Calculated properties

Q: What does r2SCAN give for Ti4Zn2CN (space group P-3m1)?
A: The colour CIELAB (L*) is 73, the colour CIELAB (a*) is 1, the colour CIELAB (b*) is -4 and the colour CIELAB (C*) is 4.

Q: What does r2SCAN+rVV10 give for La₆RuIr₂Cl₃ (space group C2/m)?
A: The permittivity at 633 nm (ε1) is 5.4 and the permittivity at 633 nm (ε2) is 9.5.

Task: estimate the PBEsol+U result for Ba₂Cu₃F₁₂ (space group P-1).
Answer: highest polar longitudinal frequency 542 cm-1

Q: What does r2SCAN give for Bi₂MgO₅ (space group Pbca)?
A: The field gradient Vzz (Mg) is -1.56 ×10²¹ V/m², the field gradient's asymmetry (Mg) is 0.80, the quadrupole coupling size (Mg) is 7.52 MHz and the highest NQR line (Mg) is 2.06 MHz.

Q: What does r2SCAN give for ordered K₀.₂₅Na₀.₅Li₀.₂₅H (space group Cmcm)?
A: The distance to the next valence band is 0.00 eV.

Task: estimate the r2SCAN shifted to the HSE06 gap result for Tb₄Si₂O₇S₃ (space group I4₁/amd) (remark: 4f levels left out).
Answer: onset of direct absorption at 1 per μm 3.93 eV, calculated onset above band gap 0.33 eV, onset of direct absorption at 10 per μm 4.41 eV, direct absorption at 589 nm 0.00 per μm and efficiency of an ideal solar cell 0.5 μm thick by direct absorption 0.1 %

Q: What does PET-OMat-S (machine-learned potential) give for V₂Sn(110) (space group I4/mmm) (film thickness 4.6 Å)?
A: The surface energy is 1.17 J/m2.

Task: estimate the r2SCAN with HSE06 band edges result for the interface between Yb₃Ge₅ and Ge (001).
Answer: hole barrier 0.397 eV

Q: What does r2SCAN with HSE06 band edges give for Hf2Ga3 on BeTe(001) (remark: this method failed its lab check)?
A: The electron barrier is 1.71 eV and the hole barrier is 0.70 eV.

Task: estimate the HSE06 result for Ag₂ZnSiS₄ (space group Pmn2₁).
Answer: calculated band gap 2.51 eV
In the lab, Ag2ZnSiS4 (monoclinic, Pc) shows a band gap of 3.28 eV (direct).

Q: What does r2SCAN give for Na2Gd2MgSi4O12F2 (space group P21/c)?
A: The volume is 12.1 Å³/atom.
In experiments on it, the volume is 12.16 Å³/atom (diffraction).

Task: estimate the r2SCAN result for Sc₂Ni₂Sn (space group P4/mbm).
Answer: mean linear thermal expansion at 300 K 12.9 ppm/K, fully quasi harmonic thermal expansion at 300 K 13.8 ppm/K, electrons part of thermal expansion 0.1 ppm/K, mean Gruneisen parameter at 300 K 1.78, thermal pressure at 300 K 4.2 MPa/K and zero point swelling 0.46 % of volume

Q: What does r2SCAN give for SrYGaS₄ (space group P2₁/m)?
A: The mean electron effective mass is 0.57 m_e.

Task: estimate the r2SCAN result for Mg₂CoSn₂ (space group P2₁/m).
Answer: states at Fermi level with spin-orbit coupling 0.43 per eV per atom

Task: estimate the PBEsol result for CsGaBr₆ (space group P1) (remark: doubtful).
Answer: mean electron effective mass 1.84 m_e

Q: What does r2SCAN+rVV10 give for Cc Cu2SnS3(010) on F-43m AlAs(100)?
A: The work of separation is 1.56 J/m², the shortest distance across is 2.25 Å and the interface dipole is -0.388 eV.